DFT results

r2SCAN+U with independent particles and r2SCAN+U's gap, where absorption reaches 1 per μm run on FeMoO3 (iron molybdenum oxide) [R32] (remark: by direct transitions alone, 0.07 eV above the indirect gap) finished: photon energy at which absorption reaches 1 per μm = 1.52 eV
DFT (r2SCAN) run on γ-P3N5 finished: highest phonon frequency = 1297 cm-1, highest longitudinal phonon frequency at gamma = 1297 cm-1, mean phonon frequency = 650 cm-1, Debye temperature of the mean phonon frequency = 1248 K, widest phonon gap = 8 cm-1, zero point energy = 120.9 meV/atom
r2SCAN+DMFT at 600 K with a fixed double counting, paramagnetic run on intermetallic Hf4Nb2Fe7 [R-3m], double counting: fixed, bands: r2scan, kelvin: 600 finished: paramagnet's gap by DMFT = 0.0 eV, paramagnet's largest lasting local moment along one axis by DMFT = 0.85 μB, largest instantaneous local moment along one axis by DMFT = 1.98 μB
DFT (r2SCAN) run on AlSbO4 [Cmmm] finished: mean Bader charge (Al) = 2.60 e, mean Bader charge (Sb) = 3.12 e, mean Bader charge (O) = -1.43 e
r2SCAN + SOC run on Heusler MnPd2Sb finished: orbital moments (spins along a, Pd) = 0.005 μB, orbital moments (spins along a, Mn) = 0.008 μB
DFT (r2SCAN) run on In2WO6 [P42/mnm], at 600 K finished: frequency below which heat is carried in 100 nm grains (50%) = 84 cm-1, frequency below which heat is carried in 100 nm grains (90%) = 202 cm-1
DFT (r2SCAN) run on intermetallic PdCu6Zn [P-6m2] finished: shear modulus = 51.2 GPa, Young's modulus = 139 GPa, Poisson ratio = 0.35, density = 9.43 g/cm³, hydrostatic bulk modulus = 159 GPa, universal anisotropy index = 0.35
DFT (r2SCAN) run on LiPuO3 (lithium plutonium oxide) [Pnma] finished: magnetic moment = 0.60 μB/atom
DFT (r2SCAN) run on intermetallic Cu2Ag3 [C2/m] finished: states at the Fermi level per eV per atom of its element (Cu 3d) = 0.093, states at the Fermi level per eV per atom of its element (Ag 4d) = 0.042
DFT (r2SCAN) run on CmHP4O12 [P-1] finished: field gradient Vzz (H) = 2.96 ×10²¹ V/m², field gradient's asymmetry (H) = 0.12, quadrupole coupling size (H) = 0.205 MHz, highest NQR line (H) = 0.159 MHz
r2SCAN+rVV10 run on MoS2 on ZrS2 finished: binding energy = 15.64 meV/Å², spacing = 3.32 Å, interface dipole = -0.026 eV
DFT (r2SCAN) run on UAg2Sb2S6 [C2/m] finished: computed band gap = 0.85 eV
DFT (PBEsol) run on intermetallic Sr2CoPd3Al4 [P-4m2] finished: density = 5.759 g/cm³, mean distance to the nearest neighbour = 2.649 Å, lattice constant a = 4.334 Å, lattice constant c = 10.15 Å, mean distance from the Al site to its first shell of neighbours = 2.509 Å
r2SCAN+rVV10 run on ZnBeTe2 (zinc beryllium telluride) [Pmc21], at a temperature of 600 K finished: lattice thermal conductivity = 7.4 W/(m K), isotopically pure lattice thermal conductivity = 7.6 W/(m K), lattice thermal conductivity in 100 nm grains = 4.1 W/(m K), lattice thermal diffusivity = 4.6 mm²/s, isochoric heat capacity = 1.60 MJ/(m³ K), heat capacity weighted anharmonic linewidth percent of frequency = 1.7
r2SCAN+rVV10 run on N-terminated δ-MoN-structured molybdenum mononitride (11−20) covered by gold (001) finished: work of separation = 0.99 J/m², work of adhesion (at most twice the metal's surface energy) = 0.99 J/m², contact angle = 107 degrees, spacing = 1.44 Å
DFT (r2SCAN) run on Cu2Ge(PO4)2(OH)2·4H2O [P21/c] finished: vibrational free energy (50 K) = 164 meV/atom, vibrational free energy (100 K) = 163 meV/atom, vibrational free energy (200 K) = 156 meV/atom, vibrational free energy (298 K) = 145 meV/atom, vibrational free energy (600 K) = 83 meV/atom, vibrational free energy (1000 K) = -44 meV/atom
r2SCAN+rVV10 run on Ag4WTe4 (silver tungsten telluride) [P-1] finished: formation energy = -0.05 eV/atom
DFT (r2SCAN) run on K5Hg3F12 (potassium mercury fluoride) [P-62m] finished: net spin moment (with spin-orbit coupling) = 0.97 μB per formula unit
r2SCAN+rVV10 run on NdTe2 (neodymium telluride) [P4/nmm] (remark: metallic, and in good metals electrons carry most of the heat) finished: bulk over shear modulus = 2.20, longitudinal sound speed = 3.71 km/s, transverse sound speed = 1.97 km/s, mean sound speed = 2.21 km/s, Debye temperature = 210 K, minimum lattice thermal conductivity = 0.44 W/(m K)
DFT (r2SCAN) run on periclase (MgO), V_O-N_O complex finished: lowest energy found relative to the nearest pair (charge +1, 4.21 Å apart) = 0.44 eV
r2SCAN+SOC run on intermetallic La2Zn3Al [Cm] finished: volume = 22.6 Å³/atom
r2SCAN+U run on K2Li3FeO4 [P21/c] finished: magnetic moment = 0.00 μB/atom
r2SCAN+D3(BJ)-ATM run on Ba3W2O9 (barium tungsten oxide) [R-3m] finished: volume = 14.1 Å³/atom [experimental value: Ba3W2O9 (R-3c): volume = 14.80 Å³/atom (diffraction)]
r2SCAN+rVV10 run on Sr5Ba2Sb3O2 [I4/mmm] finished: magnetic moment = 0.05 μB/atom